DFT results

Compound & Symmetry & experiment & Method & Result \\
\hline
Ni9CoGe2 & P4/mmm & - & r2SCAN & enthalpy of formation -0.15 eV/atom \\
rock-salt TaC & Fm-3m & shear modulus 220 GPa (B1, 300 K), Young's modulus 560 GPa, Poisson's ratio 0.24 (experiment of Brown et al. 1966), C11 550 GPa (B1, single crystal, neutron data), C12 150 GPa (B1, single crystal, neutron data) & revTPSS & shear modulus of a randomly oriented polycrystal 230 GPa; isotropic Young's modulus 564 GPa; polycrystalline Poisson's ratio ν 0.225; elastic constant C11 783 GPa; elastic constant C12 120 GPa; elastic constant C13 120 GPa \\